Computed values

formula & symmetry & case & experiment & method & remark & result \\
\hline
Ni2CoTe2 & #72 & - & - & DFT (r2SCAN) & - & calculated band gap 0.00 eV \\
(11-20)-oriented Bi6UO12 surface & #148 & - & - & the study of adsorption in HSE06 (starting from r²SCAN's structures) & - & adsorption energy of H by HSE06 -0.73 eV \\
CaNi(AsO4)(OH) & #19 & - & - & r²SCAN+U & - & electron density of states mass 0.49 m_e; effective density of conduction states at 300 K 8.6e+18 per cm³; distance to the next conduction band of its spin 0.46 eV; hole mass 2.9 m_e; hole density of states mass 7.7 m_e; effective density of valence states at 300 K 5.3e+20 per cm³ \\
cubic BaSi2 & - & - & BaSi2 (Pnma): formation enthalpy -140 kJ/mol, or -0.484 eV/atom (powder, Knudsen effusion vapour pressures) & WC & doubtful: it includes the strain energy of another functional's geometry & energy of formation -0.42 eV per atom \\
Pbcm CaNb2O4(100) on Fm-3m PbS(100) & - & - & - & r²SCAN+rVV10 & - & shortest distance across 2.52 Å; interface dipole 0.08 eV \\
Co4NiRhIr2 & #123 & - & - & DFT (r2SCAN) & metallic, and in good metals electrons carry most of the heat & bulk over shear modulus 2.22; longitudinal sound speed 5.33 km/s; transverse sound speed 2.83 km/s; mean sound speed 3.16 km/s; Debye temperature 406 K; minimum lattice thermal conductivity 1.1 W/(m K) \\
ScInS2 & #166 & - & - & hybrid DFT (HSE06) & - & calculated band gap 0.79 eV \\
Fe2CoInN & #123 & - & - & DFT (r2SCAN) & - & electrons per atom (filled shells, In 5p) 2.5; band centre from the Fermi level (filled shells, In 5p) -4.03 eV; electrons per atom (filled shells, N 2p) 4.3; band centre from the Fermi level (filled shells, N 2p) -6.75 eV \\
C12H13N3O & #2 & - & - & r²SCAN+rVV10 & - & electrons per atom (filled shells, C 2p) 2.7; band centre from the valence band top (filled shells, C 2p) -5.21 eV; electrons per atom (filled shells, H 1s) 0.7; band centre from the valence band top (filled shells, H 1s) -5.52 eV; electrons per atom (filled shells, O 2p) 4.6; band centre from the valence band top (filled shells, O 2p) -3.99 eV \\
La2SiO4(CN2) & #14 & n-type carriers & - & r²SCAN + spin-orbit coupling & The electrons are so heavy that they may hop rather than move in bands, which the calculation assumes & Seebeck coefficient at 600 K (doping 1e+18 per cm³) -840 μV/K; Seebeck coefficient at 600 K (doping 1e+19 per cm³) -642 μV/K; Seebeck coefficient at 600 K (doping 1e+20 per cm³) -444 μV/K; Seebeck coefficient at 600 K (doping 1e+21 per cm³) -245 μV/K \\
CuAu8Al2 & #2 & - & - & DFT (r2SCAN) & - & states at the Fermi level 0.26 per eV per atom \\
YMnCrO6 & P-31c & - & - & r²SCAN+U & - & mean Bader charge (Y) 2.35 e; mean Bader charge (Mn) 2.03 e; mean Bader charge (Cr) 2.22 e; mean Bader charge (O) -1.10 e \\
VMo & #221 & periodic 1/1 multilayer & - & DFT (r2SCAN) & - & energy of formation -0.13 eV per atom \\
CuAu3(111) deposited on Si(111) & - & - & - & r²SCAN+rVV10 & - & shortest distance across 2.38 Å; interface dipole 0.141 eV \\
TiNiPdCu & #119 & - & - & DFT (r2SCAN) & - & mean interband ε2 from 800 to 2500 nm 22 \\
ZrTiTe3 & P21/m & - & - & r²SCAN+rVV10 & - & elastic constant (C44) 41.7 GPa; elastic constant (C55) 39.3 GPa; elastic constant (C66) 30.9 GPa; elastic constant (C15) -5.9 GPa; elastic constant (C25) 3.3 GPa; elastic constant (C35) 7.4 GPa \\
C4H6O7Sr & #4 & - & - & r²SCAN+rVV10 shifted to the HSE06 gap & - & refractive index at long wavelengths 1.58; electronic permittivity 2.50; refractive index at 589 nm 1.59; birefringence at long wavelengths 0.016; birefringence at 589 nm 0.016; Abbe number 65 \\
Zr4SbN2S & #187 & - & - & DFT (r2SCAN) & - & width of hyperbolic range 0.00 eV; mean interband ε2 from 800 to 2500 nm 37 \\
C6H5ClN2O2 & #7 & - & a = 11.272, b = 3.802, c = 17.016 Å (single crystal, 293 K, single-crystal diffraction, on the paper's own axes) & rVV10 & - & lattice constant a 11.08 Å; lattice constant b 3.684 Å; lattice constant c 16.81 Å; density 1.686 g/cm³; mean distance to the nearest neighbour 1.204 Å; β of the conventional cell 97.80 ° \\
AgGaTeSe & #24 & - & - & r²SCAN+rVV10 & - & energy above hull 15 meV/atom; cohesive energy 3.25 eV/atom; density 5.86 g/cm³; formation energy with spin-orbit coupling -0.390 eV/atom \\
Ca2ZrSnN4 & #10 & - & - & DFT (r2SCAN) & - & gap slope with pressure 4.8 meV/GPa; calculated gap slope with log volume -0.78 eV; hydrostatic bulk modulus 162 GPa \\
ScCrTeO6 & #163 & - & - & r²SCAN+U & - & mean on site force constant (Sc) 187 N/m; mean on site force constant (Cr) 408 N/m; mean on site force constant (Te) 740 N/m; mean on site force constant (O) 242 N/m \\
ordered Cd0.5Zn0.5Te0.25Se0.75 & #5 & at T = 300 K & - & r²SCAN+rVV10 & - & median free path (heat carriers) 110 nm; median speed (heat carriers) 2.0 km/s; median lifetime (heat carriers) 57 ps \\
Rb2IrH7 & #15 & - & - & DFT (r2SCAN) & - & electrons per atom (filled shells, Rb 4p) 6.0; band centre from the valence band top (filled shells, Rb 4p) -9.89 eV; electrons per atom (filled shells, Ir 5d) 7.9; band centre from the valence band top (filled shells, Ir 5d) -1.72 eV; electrons per atom (filled shells, H 1s) 1.2; band centre from the valence band top (filled shells, H 1s) -2.12 eV \\